Simulation summary

| compound | space group | case | functional | remark | result | experiment |
|---|---|---|---|---|---|---|
| Sc₄Pd₃PtBi₄ | P4̄3m | keeping the Gd₄Pd₃PtBi₄ lattice | PET-OMat-S (machine-learned potential) | without LO-TO splitting | highest Γ-point phonon frequency 177 1/cm | - |
| Zn₃(HPO₄)(SeO₃)₂·H₂O | P1̄ | (211̄) surface plane, outermost layer O, subsurface HO₈Se, from the bulk band edges | r2SCAN | - | surface electron affinity χ 2.71 eV | - |
| ScNb₂O₆ | P1̄ | - | PBEsol | - | DOS within ~0.4 eV of EF 0.389 states/eV per atom; configurational energy (P21/c ordering taken as zero) 8.097 meV atom⁻¹ | - |
| Ba₂LaPtO₆ | Fm3̄m | - | r2SCAN | - | calculated energy band gap 0.00 eV | - |
| CuInSe₂ | P3m1 | - | r2SCAN+rVV10 | - | In NQCC (absolute value) 204 MHz; frequency of the uppermost In NQR line 34.0 MHz | - |
| P63/mmc Co(0001) on P-3m1 BaMg2P2(10-11) | - | - | r2SCAN+rVV10 with HSE06 band edges | this method failed a lab check: a barrier's change between two metals on one substrate | Schottky barrier to the conduction band 0.0817 eV; Schottky barrier to the valence band 1.67 eV | - |
| ordered BaMg₀.₅Zn₀.₅Ge | P4̄m2 | - | HSE12+SOC | - | V/N 27.6 Å^3/atom | - |
| FeZrBr₇ | Pc | - | r2SCAN+U+rVV10 | - | E(VB) − E(VB−1) in the spin channel of the valence-band maximum 0.00 eV | - |
| TbAuIn | P-62m | - | r2SCAN | - | bulk elastic modulus 94 GPa | - |
| LiCaSb | Pnma | electrons | r2SCAN + SOC | The undoped crystal's own electrons and holes change the coefficient by 10 μV/K or more up to 10¹⁸ per cm³ at 900 K, and the second set's often at heavier doping and lower temperature too. Those values hang on the gap, and on giving electrons and holes the same relaxation time. r2SCAN usually makes a gap too narrow. HSE06 gives these bands a gap of 1.06 eV | S (600 K, doping 1e+18 cm⁻³) -632 μV/K; S (600 K, doping 1e+19 cm⁻³) -435 μV/K; S (600 K, doping 1e+20 cm⁻³) -244 μV/K; S (600 K, doping 1e+21 cm⁻³) -89 μV/K | - |
| Ti₂RuPt | P4/mmm | - | r2SCAN | - | reflectance at a wavelength of 450 nm 50 %; reflectance at a wavelength of 550 nm 48 %; reflectance at a wavelength of 633 nm 52 %; reflectance at a wavelength of 650 nm 53 % | - |
| Li4InAsO6 | C2 | Mg on In's site | r2SCAN with HSE06 band edges | further charges may be stable | acceptor level (0/1-) above Ev 1.23 eV; acceptor level (0/1-) below Ec 3.66 eV | - |
| Sc4As2Se3 | C2/m | +3% uniaxial strain along [010] | MACE-MPA-0+D3(BJ) (machine-learned potential) | - | V/N 22.0 Å^3/atom | - |
| Al₆C₃N₂ | R3̄m | T/K = 600 | r2SCAN | - | wavenumber below which vibrational modes carry 50% of the heat current 173 1/cm; wavenumber below which vibrational modes carry 90% of the heat current 380 1/cm | - |
| Cs₂SrCdCl₆ | Fm3̄m | (110) in-plane biaxial strain of +0.8% | r2SCAN+D4 | - | V/N 32.4 Å^3/atom | - |
| CsRbHCl | R3m | - | LDA | - | me* 0.46 m_e | - |
| ordered BaMgAl₀.₅Ga₂.₅ | C222 | - | r2SCAN | - | V/N 23.8 Å^3/atom | - |
| Cd₃Be₂STe₄ | Cm | [010]–[100] shear strain: +1.5% | HSE06 | - | mean nearest-neighbour (NN) spacing 2.476 angstrom; shortest Cd–neighbor distance in the first coordination shell 2.562 angstrom; longest Cd–neighbour distance in the first coordination sphere 2.864 angstrom | - |
| Mg₄BeSe₂Te₃ | Imm2 | - | MACE-MPA-0 (machine-learned potential) | - | lowest optical-branch frequency at the BZ center (negative for an imaginary mode) 36.53 1/cm | - |
| Sc₂S₃ | C2/m | P-for-S substitution, 8j, frac. coords. 0.25 0.34 0.76 | r2SCAN with HSE06 band edges | - | zero-phonon energy for electron capture at a centre of charge 0 1.18 eV; relaxation energy E_rel (electron capture, initial charge 0) 0.49 eV; ⟨ħω⟩ (e⁻ capture, initial q = 0) 34 meV; lower-bound estimate of the Huang–Rhys parameter S for electron trapping in charge state 0 14.3; classical barrier for nonradiative electron capture in the 0 charge state 0.24 eV; luminescence peak if a centre of charge 0 captures an electron radiatively 0.68 eV | - |
| SmRu2Ge2 | I4/mmm | - | r2SCAN+SOC | - | magnetization M 1.12 μB per atom | - |
| Sr₂GdUO₆ | Fm3̄m | - | r2SCAN+U | - | site-projected magnetic moment of Gd 6.80 Bohr magnetons; site-projected magnetic moment of U 0.88 Bohr magnetons | - |
| HfO₂ | P4₂/nmc | - | PBEsol | - | calculated minimum direct band gap 4.654 eV | HfO2 (monoclinic, P21/c): smallest direct gap = 5.61 eV (powder, 300 K, diffuse reflectance) |
| Tl₂MnScO₆ | P1 | - | r2SCAN | - | V/N 12.3 Å^3/atom | - |
| IrCu₂Zn₅ | I4/mmm | - | r2SCAN | - | Re(ε) at 633 nm -11; ε2 at 633 nm 15 | - |
| Rb2CaPaS4 | P2/m | - | r2SCAN+rVV10 | - | E_hull 0.0 meV atom⁻¹; cohesive energy (E_coh) 4.83 eV per atom; density 4.21 g/cm^3; DFT+SOC formation energy -1.948 eV per atom | - |
| Sr2ErPaS6 | P21/c | - | r2SCAN+rVV10 | - | valence-band separation Ev1 − Ev2 0.00 eV | - |
| tetragonal rutile SnO₂ | - | - | DD-RSH-CAM | - | calculated widest band gap in the vicinity of the Fermi level 3.966 eV; calculated HOMO-LUMO energy gap ΔEHL 3.966 eV | band gap = 3.6 eV (n-type) |
| Al4Te2SeS | R3m | - | HSE06+D3 | - | calculated energy band gap 1.84 eV | - |
| ScGe₂InTe₅ | P3m1 | keeping the ScGe₂BiTe₅ lattice | GW (G0W0 from HSE06) | - | calculated minimum direct band gap 1.028 eV | - |
| FrAg₃F₆ | P1 | - | r2SCAN shifted to the HSE06 gap | - | long-wavelength index of refraction 2.23; clamped-ion dielectric permittivity ε(∞) 4.95; refractive index n (λ = 589 nm) 2.91; birefringence Δn at long wavelengths 0.775; birefringence at 589 nm 1.676; direct-transition absorption onset at α = 1 × 10⁴ cm⁻¹ 2.24 eV | - |
| CaLa₂HfP₄ | P2/m | - | r2SCAN | - | V/N 24.1 Å^3/atom | - |